Computed values

TaRu2Pt in C2/m by DFT-PBEsol => volume 14.5 Å³ per atom
C7H6P2 in P2_1 by HSE06+D3 => volume 12.3 Å³ per atom
Cs2YbCl4 in I4/mmm, pressure: 4.5 GPa by DFT-PBEsol => volume 29.6 Å³ per atom
In2GaAlSb3P in Cm by r2SCAN+D3(BJ) => volume 29.2 Å³ per atom
LiSr2NSe in P4/mmm by SevenNet-l3i5 (machine-learned potential) => volume 22.3 Å³ per atom
LiMgSc8Ag2Zn4 in P2/m by MACE-MPA-0 (machine-learned potential) => volume 19.8 Å³ per atom
La4LuSc2AlO12 in P-1 by DFT (r2SCAN) => volume 13.1 Å³ per atom
KTlSSe in I2_12_12_1 by DFT-PBEsol => volume 31.4 Å³ per atom
Sc3Ir2Mg3 in P-62m by r2SCAN+SOC => volume 19.7 Å³ per atom
ordered MgS0.5Te0.5 in Fdd2 by MS0 => volume 27.7 Å³ per atom
GeC in P3m1, at 4 GPa by hybrid DFT (HSE06) => volume 11.6 Å³ per atom
Ba3Mg2Cu2Bi4 in P-3m1 by DFT (r2SCAN) => volume 32.3 Å³ per atom
Ce2Cu2AlGa5 in Amm2 by DFT-PBEsol => volume 17.9 Å³ per atom
C6H16O14 in P-1 by PET-MAD-S 1.6+D3(BJ) (machine-learned potential) => volume 7.2 Å³ per atom [measured: volume = 7.50 Å³/atom (295 K, diffraction)]
TiIrGa in P-62m by DFT (r2SCAN) => volume 15.0 Å³ per atom
Ag2ZnPbTe4 in I-4 by DFT (r2SCAN) => volume 33.0 Å³ per atom